Computed values

r²SCAN predicts that YCu₂ZnGa (Imm2) has an absorption cross section per particle volume (C_abs/V) for a small sphere immersed in water, 400 to 700 nm of 29 μm²/μm³ and an absorption cross section per particle volume (C_abs/V) for a small sphere immersed in water, 700 to 1350 nm of 3.2 μm²/μm³.

HISS+SOC gives ordered In₀.₂Al₀.₈P₀.₄Sb₀.₆ (R3m) (at 4 GPa) a calculated energy band gap of 1.2 eV.

r²SCAN gives MnPt₆Ag (P4/mmm) a largest spin magnetic moment in an atom-centered sphere of 4.06 Bohr magnetons.

r²SCAN gives LaMg₂AuIn (I4mm) an avg. Bader vol. (La) of 25.6 Å^3, an avg. Bader vol. (Mg) of 8.1 Å^3, an avg. Bader vol. (Au) of 41.4 Å^3 and an avg. Bader vol. (In) of 41.5 Å^3.

r²SCAN gives Pt₂In₂Ga (Immm) an absorption cross section per particle volume (C_abs/V) for a small sphere immersed in water, 400 to 700 nm of 20 μm²/μm³ and an absorption cross section per particle volume (C_abs/V) for a small sphere immersed in water, 700 to 1350 nm of 6.7 μm²/μm³.

r²SCAN gives scandium phosphate (P2₁/c) a mh* (harmonic average over directions) of 1.161 mₑ.

r²SCAN predicts that Ca₂RuIrO₆ (C2/m) has an energy above the hull (EAH) of 6 meV atom⁻¹, a cohesion energy of 5.44 eV atom⁻¹, a density of 6.94 g/cm^3, a spin-orbit-corrected formation energy per atom of -1.992 eV atom⁻¹ and a cohesive energy including spin-orbit coupling of 5.36 eV atom⁻¹.

GGA-PBEsol gives MgGa₂PbN₄ (Pmm2) a GH of 67.39 GPa, a modulus of elasticity (Hill average) of 174.0 GPa, a Voigt-Reuss-Hill Poisson ratio ν_VRH of 0.291, a vL (polycrystal) of 5.825 km s⁻¹, a vt (polycrystal) of 3.163 km s⁻¹ and an elastic-constant Debye temperature TD of 445.0 K.

r2SCAN+rVV10 predicts that Sn₃AsSCl (P2₁/m) has a tin 5s occupation number per atom of 1.8, an occupied Sn 5s band center relative to the Fermi level of -6.71 eV, a tin 5p occupation number per atom of 1.8, an arsenic 4s occupation number per atom of 1.6, an occupied As 4s band center relative to the Fermi level of -11.34 eV and an arsenic 4p occupation number per atom of 3.7.

r2SCAN+U predicts that Fe₂AlO₄ (P4₁22) has a basal-plane hole effective mass of 4.6 mₑ and a c-axis hole effective mass of 4.6 mₑ.

Experimentally, La2O3 (P-3m1) has a bulk modulus of 113 GPa (powder, high-pressure equation of state). r²SCAN predicts that hexagonal lanthanum oxide has a slope of Eg versus pressure of 3.5 meV/GPa, a calculated volumetric deformation potential of the energy gap of -0.40 eV, a calculated volume deformation potential of the minimum direct band gap of -0.06 eV and a B of 116 GPa.

DFT-LDA gives the (100) surface of U2Ni2Sn (P4/mbm) (10.0 Å film) a work function of 3.7 eV.

HSE predicts that CoIn (Pm3̄m) (remark: doubtful; without LO-TO splitting) has a highest Γ-point phonon frequency of 157 cm^-1.

r²SCAN predicts that NiPt₅ (P6̄2m) has a DOS at the Fermi level (SOC included) of 1.21 per eV per atom and a cohesive energy including spin-orbit coupling of 5.02 eV atom⁻¹.

HSEsol predicts that BaCdPt₂Al (I4̄m2) (on the lattice of BaCdPt2In) has a lowest optical phonon frequency at Γ (imaginary shown as negative) of 57.17 cm^-1.

r2SCAN+U predicts that In2V2O7 (Fd-3m) has a lowest zone-centre optical mode frequency of -88 cm^-1.

PET-OMAD-S (machine-learned potential) gives Ag₉Al₅Cd (R3) a mean atomic volume of 18 Å3/atom.

r2SCAN + spin-orbit coupling predicts that Al₅P₃Se₃ (Pmm2) has a thermopower S (undoped, a direction, 600 K) of 107 μV K⁻¹, a Sb (undoped, 600 K) of -1161 μV K⁻¹, a Sb (undoped, 900 K) of -827 μV K⁻¹, an intrinsic Seebeck coefficient along the c axis at 600 K of -947 μV K⁻¹ and an intrinsic Seebeck coefficient along the c axis at 900 K of -727 μV K⁻¹.

r²SCAN predicts that KPbInF₆ (Imma) has a mh* (∥ a) of 1.3 mₑ and a hole effective mass along the b axis of 10 mₑ.

r²SCAN gives Y₃P₂S (P3̄m1) a main component Vzz of the EFG tensor at P of 0.57 ×10²¹ V/m², a quadrupole asymmetry parameter for phosphorus of 0.00, a main component Vzz of the EFG tensor at S of -1.07 ×10²¹ V/m², a quadrupole asymmetry parameter for sulfur of 0.00, an unsigned quadrupole coupling constant (QCC) of S of 1.80 MHz and a max. NQR freq. (S) of 0.901 MHz.

r2SCAN+rVV10 shifted to the HSE06 gap predicts that Cs₂KPuI₆ (Fm3̄m) has a refractive index n (λ → ∞) of 1.74, an electronic contribution to the dielectric constant of 3.02, a refractive index n (λ = 589 nm) of 1.77, an Abbe no. of 30, a threshold energy for direct absorption of 1 per micrometer of 4.16 eV and a calculated blueshift of the absorption onset from the bandgap of 1.06 eV.

r2SCAN+U predicts that Gd₂W₄O₁₅ (P2₁/c) has a density of 6.24 g/cm^3 and an energy above the convex hull of competing phases of 28 meV atom⁻¹.

r²SCAN predicts that Nb2MnAl3 (P63/mmc) has a maximum ρλ over the transport axes of 26.4 ×10⁻¹⁶ Ω m².

r²SCAN gives BaAg3Si2 (C2/m) a main component Vzz of the EFG tensor at Ba of -4.21 ×10²¹ V/m², a quadrupole asymmetry parameter for barium of 0.52, an unsigned quadrupole coupling constant (QCC) of Ba of 24.0 MHz and a max. NQR freq. (Ba) of 12.5 MHz.